Simulation summary

Q: What does DFT-PBEsol give for InGa$_{3}$AsSb$_{3}$ (space group Amm2, orthorhombic)?
A: The formation energy is -0.13 eV per atom.

Q: What does r2SCAN+rVV10 give for manganese phosphorus trisulfide (MnPS$_{3}$) (space group C2/m, monoclinic)?
A: The energy above hull is 0.0 meV/atom, the cohesive energy is 3.92 eV/atom and the density is 2.96 g/cm³.

Task: estimate the DFT-r2SCAN result for Sr$_{3}$V$_{2}$MoGe$_{3}$ (space group P2$_{1}$/m, monoclinic).
Answer: largest atomic moment 1.29 μB, magnetisation 0.00 T and size of the spin polarisation at Fermi level 0.00 %

Q: What does r2SCAN with HSE06 band edges give for an O vacancy defect ($\mathrm{Vac_{O}}$) in Sr$_{6}$CaZr(BO$_{3}$)$_{6}$ (space group R$\bar{3}$, rhombohedral) (at (0.01, 0.26, 0.19), Wyckoff 18f)?
A: The unpaired electrons (charge +2) is 0.00, the unpaired electrons (charge 0) is 0.00 and the unpaired electrons (charge -1) is 1.

Q: What does r2SCAN+U give for Cs2CeCu3F12 (space group R-3m, No. 166)?
A: The magnetisation is 0.038 T.

Task: estimate the DFT-HSE06 result for YMgGaS$_{4}$ (space group Imma, orthorhombic).
Answer: calculated least direct gap 1.39 eV and calculated band gap with spin-orbit coupling 1.37 eV

Task: estimate the r2SCAN+U result for Sr2MnTaO6 (space group P21/c).
Answer: mean phonon frequency (Sr) 128 cm-1, mean phonon frequency (Mn) 288 cm-1, mean phonon frequency (Ta) 184 cm-1 and mean phonon frequency (O) 404 cm-1

Task: estimate the r2SCAN+rVV10 result for La$_{5}$As$_{4}$Te (space group Immm, orthorhombic).
Answer: shear modulus 41.6 GPa, Young's modulus 104 GPa, Poisson ratio 0.25, density 6.16 g/cm³, hydrostatic bulk modulus 69.7 GPa and universal anisotropy index 1.1

Q: What does r2SCAN+rVV10 give for I4/mmm SnF4(001) on P-4m2 Ga2AsP(001) [zincblende (100)]?
A: The work of separation is 0.566 J/m², the shortest distance across is 2.08 Å and the interface dipole is 1.77 eV.

Q: What does DFT-r2SCAN give for CeAu2Ge2 (space group C2/m, No. 12)?
A: The net magnetic moment is 0.00 μB per atom.
Experiment gives CeAu2Ge2 (ThCr2Si2-type tetragonal, I4/mmm) a saturation moment per atom of 0.372 μB (single crystal, in a saturating field, 2 K, magnetisation isotherm).

Task: estimate the DFT-r2SCAN result for the (221) surface of NiCu$_{2}$Zn (space group P4/mmm, tetragonal) (spin-paired calculation).
Answer: surface energy 1.85 J/m²

Task: estimate the DFT-r2SCAN result for Ba4Pd2O (space group I4/mmm).
Answer: wavelength (dip in reflectance) 440 nm and reflectance (dip in reflectance) 35 %

Q: What does r2SCAN+rVV10 give for Ba$_{3}$TiAs$_{3}$ (space group Cmce, orthorhombic)?
A: The formation energy is -1.29 eV per atom.

Task: estimate the DFT-r2SCAN result for Sr$_{3}$Th$_{2}$UN$_{6}$ (space group C2/m, monoclinic).
Answer: plasma frequency 2.00 eV, rms Fermi velocity 3.17 ×10⁵ m/s, resistivity times mean free path 40.6 ×10⁻¹⁶ Ω m², lowest plasma frequency 1.69 eV, highest plasma frequency 2.40 eV and resistivity times mean free path along best axis 31.8 ×10⁻¹⁶ Ω m²

Task: estimate the DFT-PBEsol result for Hf$_{2}$In$_{2}$N (space group R$\bar{3}$m, rhombohedral).
Answer: formation energy -0.88 eV per atom

Task: estimate the r2SCAN+U result for V(BF$_{4}$)F (space group C2/c, monoclinic).
Answer: mean spins with what they induce (V) 3 μB

Task: estimate the r2SCAN+rVV10 result for BaRuB (space group P4/nmm, tetragonal).
Answer: field gradient's asymmetry (B) 0.00

Q: What does DFT-r2SCAN give for NaSrVO$_{4}$ (space group Cmcm, orthorhombic)?
A: The bulk modulus is 69 GPa.

Q: What does DFT-r2SCAN give for the (20-21) surface of HfNbMn3Al (space group P63mc)?
A: The surface energy is 2.25 J/m².

Q: What does DFT-r2SCAN give for LaAg3Ga (space group Cmcm)?
A: The formation energy is -0.28 eV per atom.

Task: estimate the r2SCAN+U result for SrCr$_{3}$Ti$_{4}$O$_{12}$ (space group Im$\bar{3}$, cubic).
Answer: elastic constant (C11) 391 GPa, elastic constant (C12) 132 GPa and elastic constant (C44) 113 GPa

Q: What does DFT-r2SCAN give for a-Ta$_{2}$O$_{5}$-La$_{2}$O$_{3}$-HfO$_{2}$ (molar ratio 43.5:30.4:26.1) (remark: a learned potential made the glass)?
A: The static dielectric constant is 20.310.

Q: What does DFT-r2SCAN give for Ga$_{2}$Y$_{3}$N$_{5}$ (space group C2/m, monoclinic)?
A: The hole mass (harmonic mean over directions) is 0.526 m_e.

Task: estimate the DFT-HSE06 result for the (10-11) surface of Y6ZrO12 (space group R-3) (ending in O over O and Y, from the bulk band edges).
Answer: surface electron affinity 5.04 eV

Q: What does r2SCAN+rVV10 give for NaGdSe$_{2}$ (space group R$\bar{3}$m, rhombohedral) (600 K)?
A: The lattice thermal conductivity (a) is 2.3 W/(m K), the lattice thermal conductivity (b) is 2.3 W/(m K) and the lattice thermal conductivity (c) is 0.78 W/(m K).

Task: estimate the r2SCAN+rVV10 result for CeSc$_{2}$I$_{6}$ (space group C2/m, monoclinic).
Answer: mean Bader charge (Ce) 1.37 e, mean Bader charge (Sc) 1.51 e and mean Bader charge (I) -0.73 e

Task: estimate the DFT-r2SCAN result for Zr$_{3}$Pd$_{4}$Zn$_{2}$ (space group C2/m, monoclinic).
Answer: states at the Fermi level per eV per atom of its element (Zr 4d) 1.12, states at the Fermi level per eV per atom of its element (Pd 4d) 0.19 and states at the Fermi level per eV per atom of its element (Zn 3d) 0.011

Task: estimate the r2SCAN+rVV10 result for BaAg$_{2}$SbAs (space group P4/nmm, tetragonal).
Answer: electrons per atom (filled shells, Sb 5p) 4.3, band centre from the Fermi level (filled shells, Sb 5p) -2.36 eV, electrons per atom (filled shells, As 4s) 1.8, band centre from the Fermi level (filled shells, As 4s) -10.75 eV, electrons per atom (filled shells, As 4p) 4.0 and band centre from the Fermi level (filled shells, As 4p) -2.85 eV

Q: What does DFT-PBEsol give for tI16-B$_{2}$CO?
A: The lowest optical phonon at the zone centre (negative if imaginary) is 393.2 cm⁻¹, the mean electronic relative permittivity is 5.142, the long-wavelength refractive index (mean over directions) is 2.268 and the birefringence (extraordinary less ordinary index) is 0.014.

Task: estimate the r2SCAN with HSE06 band edges result for Ni$_{2}$P on top of AlN(0001) (remark: this method failed its lab check).
Answer: electron barrier 2.29 eV and hole barrier 3.32 eV

Task: estimate the HSE06+SOC result for TiRuGe (space group Ima2, orthorhombic).
Answer: undoped Seebeck coefficient (a, 300 K) 2 μV/K, undoped Seebeck coefficient (a, 600 K) -4 μV/K, undoped Seebeck coefficient (a, 900 K) -16 μV/K, undoped Seebeck coefficient (b, 300 K) 1 μV/K, undoped Seebeck coefficient (b, 600 K) -1 μV/K and undoped Seebeck coefficient (b, 900 K) -4 μV/K

Task: estimate the DFT-r2SCAN result for Mg$_{2}$SeS (space group I$\bar{4}$2d, tetragonal).
Answer: mean Bader basin volume (Mg) 6.6 Å³, mean Bader basin volume (Se) 44.5 Å³ and mean Bader basin volume (S) 40.0 Å³